DFT results

LiMgGa4 (space group P-6m2) by PET-OMAD, quasi-harmonic to first order (on a structure that the potential relaxed and DFT didn't) => orientationally averaged coefficient of linear thermal expansion α at 300 K from a machine-learned interatomic potential 27.7 ppm/°C, a-axis CTE at 300 K (MLIP) 16.3 ppm/°C, coefficient of thermal expansion in the b direction at 300 K calculated with a machine learning interatomic potential 16.3 ppm/°C, thermal expansion coefficient along the c axis at 300 K from a machine-learned potential 50.6 ppm/°C
orthorhombic WNbKO6 (space group Pmn2_1, no. 31) by DFT (r2SCAN) => volumetric mass density 5.56 g/cm³, formation energy with respect to competing phases 37 meV atom⁻¹, cohesive energy 6.15 eV atom⁻¹
CaGeN2 (space group I-42d) by hybrid DFT (HSE06) => formation energy -0.66 eV atom⁻¹
B20 RhSi (space group P213), compare: structure by DFT (LDA) => volume V calculated within the local density approximation (LDA) 12.52 A^3/atom, LDA formation energy -0.880 eV atom⁻¹; vs experimental value: formation enthalpy -122.17 kJ/mol; RhSi (P21/c): volume 13.04 Å³/atom (diffraction)
YCo2 (space group I41/amd) by DFT (r2SCAN) => largest local moment 1.50 Bohr magnetons, μ_0M_s 0.50 T, magnitude of the spin polarization at the Fermi level 38 %, E(lowest non-FM order) − E(FM) 26 meV per magnetic atom; vs experimental value: YCo2 (amorphous): saturation moment per atom 1.07 μB (approximate, moment per Co atom)
tetragonal Ni2Mg4SiO8 (space group I4/mmm, no. 139), transition: Néel by r²SCAN+U fit to orders, Monte Carlo => Néel temperature from energy mapping 287 K
B3 zinc(II) oxide by GW (G0W0@PBEsol) => computed E_g (direct) 1.906 eV; vs experimental value: band gap 3.27 eV (zinc blende)
4H-SrMnO3 (space group P63/mmc) by r²SCAN+U => volumetric mass density 5.42 g/cm³, formation energy with respect to competing phases -31 meV atom⁻¹
trigonal HfAlInS5 (space group P-3m1, no. 164) by r²SCAN+rVV10 => magnetic moment per atom 0.00 μB/atom
tetragonal HgZn2SSe2 (space group I-4m2, no. 119) by DFT-PBEsol => computed E_gap 0.37 eV
Ruddlesden-Popper strontium orthotitanate, pressure: 4 GPa by DFT-PBE => computed E_gap 2.06 eV; vs experimental value: Sr2TiO4 (I4/mmm) at ambient pressure: band gap 3.5 eV (powder, UV-Vis against BaSO4)
4H-elemental silver (space group P6_3/mmc, no. 194), pressure: 5 GPa by DFT (LDA) => computed E_gap 0.00 eV; vs experimental value: Ag (phase not stated) at ambient pressure: band gap 0 eV (a metal, no gap)
rhombohedral GaCuSr2 (space group R3m, no. 160) by isotropic Eliashberg theory in PBEsol => isotropic Eliashberg T_c 0.1 K
hexagonal C3O3N3Cl3 (TCCA) (space group P-62m, no. 189) by r²SCAN+D4 => volumetric mass density 1.73 g/cm³
Ca3CdHg2 (space group P-3m1) by PET-OMAD-S (machine-learned potential) => formation energy -0.54 eV atom⁻¹
rhombohedral VTi3C2N2 (space group R3m, no. 160), under biaxial strain of -1.5% in the (0001) plane by DFT-PBE => density of states within about 0.2 eV of the Fermi energy 0.395 states/eV per atom
Tl2ZrCl6 (space group P21/c) by r²SCAN+rVV10 => low-frequency dielectric constant 15.4
tetragonal Al2PAs (space group P-4m2, no. 115), under biaxial strain of -1% in the (001) plane by WC => directionally averaged hole effective mass (harmonic mean) 0.284 m_e
trigonal Cu2RhIr (space group P3m1, no. 156) by DFT (r2SCAN) => density of states within about 0.2 eV of the Fermi energy 0.897 states/eV per atom, average v_F 3.840 10⁵ m/s, VRH shear modulus G 99.98 GPa, VRH Young's modulus 262.0 GPa, single-crystal elastic constant C11 415.8 GPa, single-crystal elastic constant C12 173.8 GPa
orthorhombic Sc3ErO6 (space group I2_12_12_1, no. 24) by DFT (r2SCAN) => low-frequency dielectric constant 15.4
MgO (magnesia), -3% uniaxial deformation along [111] by GW (G0W0@PBE) => computed E_g (direct) 6.881 eV; vs experimental value: unstrained MgO (magnesia, Fm-3m): band gap 7.8 eV
TaNbO5 (space group Pmn21) by PBE+D3 => volumetric mass density 5.98 g/cm³
tetragonal B3N2P (space group I-4m2, no. 119), under biaxial strain of +2% in the (100) plane, other dimensions fixed by HSE06@PBE => computed E_g (direct) 2.459 eV
Na (space group Im-3m), -0.5% biaxial strain in the (110) plane by DFT-PBEsol => ρ(300 K) 3.5 micro-ohm cm; vs experimental value: unstrained Na (bcc, Im-3m): resistivity 4.7 μΩ cm (293 K)